Within DFT-r2SCAN, CoRu₂Ir₃ [P2₁/m, No. 11] is found to have an average Bader charge of Co of 0.42 e, an average Bader charge of Ru of 0.23 e and an average Bader charge of Ir of -0.29 e.

double perovskite Ba₂NiWO₆ was studied in DFT-HSE06, where its atomic volume equals 13.1 Å³/atom. In experiments on it, the volume is 13.12 Å³/atom (diffraction).

Within DFT-r2SCAN, YCuAg [C2/m, No. 12] is found to have a K0 of 87 GPa.

Within r2SCAN+rVV10, arsenopyrite-type RuSbTe is found to have a formation enthalpy of -0.37 eV/atom.

ordered Cs₀.₅K₀.₅CdSb [P3̄m1, No. 164] was studied in r2SCAN+rVV10, where its shortest Cd–Sb distance equals 2.79 angstrom, its shortest K–Cd distance equals 3.69 angstrom and its shortest Cs–Sb distance equals 4.02 angstrom.

Within HSE06+D3(BJ), C₈H₁₈N₂O₄ [C2/m, No. 12] (at 1 GPa) is found to have a calculated bandgap of 6.85 eV.

Within DFT-r2SCAN, Zr4NSe5 [C2/m] is found to have a formation enthalpy of -1.57 eV/atom.

Within DFT-HSE06, Na2CaMnBr6 [R3] is found to have a calculated direct gap Eg^dir of 5.25 eV.

Within DFT-r2SCAN, Sc₂FeIr₉ [P4/mmm, No. 123] is found to have a plasma energy ħω_p of 4.16 eV, a √⟨v_F²⟩ of 3.40 ×10⁵ m/s, a resistivity–mean free path product (ρλ) of 11.0 ×10⁻¹⁶ Ω m², a plasma frequency along the direction where it is lowest of 3.74 eV, a maximum plasma frequency of 4.36 eV and a ρλ product along the best axis of 9.95 ×10⁻¹⁶ Ω m².

GaMo₃Te₃ [P6₃/m, No. 176] was studied in r2SCAN+rVV10, where its asymmetry parameter of the electric field gradient at Ga equals 0.00, its Vzz(Mo) equals -6.93 ×10²¹ V/m² and its asymmetry parameter of the electric field gradient at Mo equals 0.51.

Cu₂ZnSnS₄ [P4̄2c, No. 112] (at T = 300 K) was studied in DFT-r2SCAN, where its phonon frequency below which 50% of the heat is carried for a grain size of 100 nm equals 50 1/cm and its phonon frequency below which 90% of the heat is carried for a grain size of 100 nm equals 103 1/cm.

Ti2Nb3Zn2 [C2/m] was studied in DFT-r2SCAN, where its Bader volume averaged over Ti sites equals 12.6 Å³, its Bader volume averaged over Nb sites equals 18.8 Å³ and its Bader volume averaged over Zn sites equals 17.5 Å³.

Within DFT-r2SCAN, Hf₂NiPt [Amm2, No. 38] is found to have an orbital-resolved DOS at EF for Hf 5d (eV⁻¹ per Hf atom) of 0.60, an orbital-resolved DOS at EF for Ni 3d (eV⁻¹ per Ni atom) of 0.22 and an orbital-resolved DOS at EF for Pt 5d (eV⁻¹ per Pt atom) of 0.10.

Within DFT-HSE06, Sr₂AlTaN₄ [I4̄, No. 82] is found to have a calculated direct gap Eg^dir of 3.84 eV, a calculated Eg^SOC of 3.79 eV, a ρ of 5.84 g/cc and a formation energy with respect to competing phases of 92 meV/atom.

HfCu2Au8 [C2/m] was studied in DFT-r2SCAN, where its perceptual lightness L* equals 81, its a* (CIELAB colour) equals 4, its CIELAB b* (+ yellow, − blue) equals 3 and its chroma C* equals 5.

SrAg₂GeS₄ [I222, No. 23] was studied in PET-OMat-S (machine-learned potential), where its K0 equals 39 GPa.